Simulation summary

crystal; space group; system; theory; remark; result; lab value
Ca2SnS4; Pnma; (121) surface, ending in S over 2 S, from the bulk band edges; r2SCAN+rVV10; -; surface ionization energy 6.50 eV; -
monoclinic ordered Cd₀.₂₅Zn₀.₇₅Te; Cm; (010) surface plane, 10.9 Å thick film; AM05; -; surface ionization energy 5.15 eV; -
TlSe-type TlInS2; I4/mcm; (110) surface; DFT (r2SCAN); -; surface ionization energy 4.91 eV; -
tetragonal CrCu₂S₄; I-42m; sheet, 3 ML; optB88-vdW; -; surface ionization energy 5.54 eV; -
rhombohedral Ga₄CdAs₄S; R3m; (11-20) surface plane, top layer Ga4CdAs4S, then Ga4CdAs4S, from the bulk band edges; hybrid DFT (HSE06); -; surface ionization energy 5.35 eV; -
CaBiO2I; Cmcm; (110) surface, 10.5 Å film; r2SCAN+rVV10; -; surface ionization energy 5.43 eV; -
SnTa2O6; C2/c; (100) surface; DFT (r2SCAN); -; surface ionization energy 5.40 eV; -
orthorhombic NaFeF₃ (sodium iron trifluoride); Cmcm; (130) surface plane, top layer NaF, then 2 F, from the bulk band edges; r2SCAN+U; -; surface ionization energy 4.18 eV; -
monoclinic PoHgSe₂; C2/m; sheet, 4 ML; MGGAC; -; surface ionization energy 5.45 eV; -
tetragonal S (elemental sulfur); I4₁/acd; (310) surface plane; r2SCAN+D4; -; surface ionization energy 5.81 eV; -
monoclinic BaPtP₂O₈; C2/m; (110) surface plane, top layer O, then P, O and 2 O, from the bulk band edges; hybrid DFT (HSE06); -; surface ionization energy 9.97 eV; -
orthorhombic YPS; Pnma; (001) surface plane, top layer S, then S and Y, from the bulk band edges; hybrid DFT (HSE06); -; surface ionization energy 5.85 eV; -
orthorhombic GaInAsSb; P222₁; (110) surface plane, 8.6 Å thick film; PBEsol+D3(BJ); -; surface ionization energy 4.66 eV; -
trigonal Ho₂O₂S (holmium oxysulfide); P-3m1; (01-11) surface plane, top layer O, then Ho, from the bulk band edges; hybrid DFT (HSE06); 4f levels left out; surface ionization energy 6.06 eV; -
orthorhombic VCuO₄; Imma; (001) surface plane; r2SCAN+U+rVV10; -; surface ionization energy 8.00 eV; -
Ta₂MnF₁₂; -; neutral fluorine monovacancy (site 6 of 6) in a sheet, supercell of 30 atoms; HSEsol; -; ionization potential 6.50 eV; -
monoclinic Ba₂SiTe₂S₂; P2₁/m; (10-4) surface plane, top layer Ba₀.₅Te₀.₅ (out of Ba₂SiTe₂S₂), then half a layer of Ba₂SiTe₂S₂, Ba₁.₅SiTe₁.₅S₂ (out of Ba₂SiTe₂S₂) and Ba₂SiTe₂S₂, from the bulk band edges; r2SCAN+rVV10; -; surface ionization energy 3.57 eV; -
monoclinic CrF₄ (chromium(IV) fluoride); C2/c; (310) surface plane, top layer F, then F and 2 F, from the bulk band edges; r2SCAN+U+rVV10; -; surface ionization energy 9.35 eV; -
orthorhombic SrSnO₃ (strontium tin oxide); Imma; (011) surface plane, top layer half a layer of O, then Sr, from the bulk band edges; hybrid DFT (HSE06); -; surface ionization energy 5.99 eV; SrSnO3 (Pnma): surface ionisation energy 7.923 eV (film, 11 nm, in situ UPS)
Sr2GdSbO6; P21/c; (001) surface, ending in O over 2 Sr, from the bulk band edges; DFT (r2SCAN); -; surface ionization energy 4.46 eV; -
α-WLa₂O₆; -; (100) surface plane, 11.0 Å thick film; DFT (r2SCAN); -; surface ionization energy 7.13 eV; -
monoclinic CrPS₄ (chromium phosphorus tetrasulfide); C2/m; sheet, 2 ML; r2SCAN+rVV10; -; surface ionization energy 6.10 eV; -
rhombohedral In₂Zn₂O₅; R3m; (11-20) surface plane, 5.2 Å thick film; DFT (r2SCAN); -; surface ionization energy 5.53 eV; -
8H-carborundum; P6₃mc; (10-10) surface plane, top layer half a layer of Si₂C₂, then Si₃C₃, from the bulk band edges; DFT (r2SCAN); -; surface ionization energy 6.07 eV; SiC (cubic, F-43m): surface ionisation energy 7 eV (photoemission threshold)